Compound	Symmetry	Case	Theory	Remark	Top optical phonon [cm-1]	measured
rutile NbO2	P42/mnm	-	r²SCAN	has imaginary modes; without LO-TO splitting	652	-
AlSi4Mo5	No. 123	-	PET-OMAD-S (machine-learned potential)	without LO-TO splitting	325	-
double perovskite Ba2MgWO6	No. 225	-	PET-MAD, harmonic, on a structure that the potential relaxed and DFT didn't	without LO-TO splitting	790	highest zone-centre phonon 817 cm⁻¹ (ordered perovskite, nu1 mode of WO6 octahedron, Raman)
Ti3Cu5	No. 123	-	EAM (force field)	doubtful: it relaxed to a cell whose proportions differ from the given one's by over 8%; without LO-TO splitting	258	-
InBi	No. 216	-	GGA-PBEsol	without LO-TO splitting	140	-
Ta2Se3	No. 11	-1.2% biaxial strain in the (100) plane	GGA-PBEsol	without LO-TO splitting	288	-
ordered Mg0.5Cd0.5S	No. 8	-	r²SCAN	without LO-TO splitting	347	-
Pb6IrO	No. 162	-	GGA-PBEsol	without LO-TO splitting	234	-
Pd2AlGa	P4/mmm	-	PET-OMat-S (machine-learned potential)	without LO-TO splitting	233	-
SrLi2Pd	No. 63	-	MACE-MPA-0 (machine-learned potential)	without LO-TO splitting	334	-
ordered W0.75Mo0.25S1.25Se0.75	No. 156	+0.8% uniaxial strain along [11-20]	CHGNet 0.3.0+D3(BJ) (machine-learned potential)	without LO-TO splitting	395	-
Si4Ge7C5	No. 6	-	PET-OMat-S (machine-learned potential)	without LO-TO splitting	943	-
K2InCl5·H2O	Pnma	-	r²SCAN	has imaginary modes; without LO-TO splitting	3474	-
Ca3NiTiO6	R-3c	-	r²SCAN+U	without LO-TO splitting	705	-
ZnFeSnF6	No. 5	-	r²SCAN+U	without LO-TO splitting	432	-
Ag4HfF10	No. 87	-	r²SCAN	has imaginary modes; without LO-TO splitting	526	-
Co2AuSn2	No. 156	at 3 GPa	r²SCAN	without LO-TO splitting	233	-
ordered Ta0.25Nb0.75As0.5P0.5	No. 8	-3.6% biaxial strain in the (001) plane, other dimensions held	MACE-MPA-0 (machine-learned potential)	without LO-TO splitting	411	-
YAlO3	No. 167	-	GGA-PBEsol	without LO-TO splitting	763	-
Cd6S4SeTe	No. 156	-	Stillinger-Weber (force field)	without LO-TO splitting	369	-
PbAl2O4	No. 8	-	r²SCAN	without LO-TO splitting	899	-
Mg2ScPd3	No. 123	-	r²SCAN	without LO-TO splitting	302	-
Mg2AgZn2Hg	No. 12	-	HSE	without LO-TO splitting	245	-
Ca3GaP3	No. 64	-	r²SCAN	without LO-TO splitting	353	-
Na3NbO8	No. 121	-	MACE-MPA-0 (machine-learned potential)	without LO-TO splitting	854	-
DyCl3	No. 63	-	r²SCAN+rVV10	without LO-TO splitting	284	-
ScCo2Ga2	No. 139	-	PET-OMat-S (machine-learned potential)	without LO-TO splitting	297	-
Ga2AlAs3	No. 21	-	PET-MAD-S 1.6+D3(BJ) (machine-learned potential)	without LO-TO splitting	368	-
1T-VS2	-	-	HSE06+D3(BJ)	without LO-TO splitting	443	highest zone-centre phonon 390 cm⁻¹ (powder, 5 K, far-infrared absorption in a CsI pellet)
Zn2GaPN4	No. 82	+3% biaxial strain in the (001) plane	PET-MAD-S 1.6 (machine-learned potential)	without LO-TO splitting	845	-
HfSnSe2Te2	No. 156	-	r²SCAN+rVV10	without LO-TO splitting	226	-
Hf2AlN3	No. 71	on the lattice of Hf2ZrN3	PET-OMat-S (machine-learned potential)	without LO-TO splitting	560	-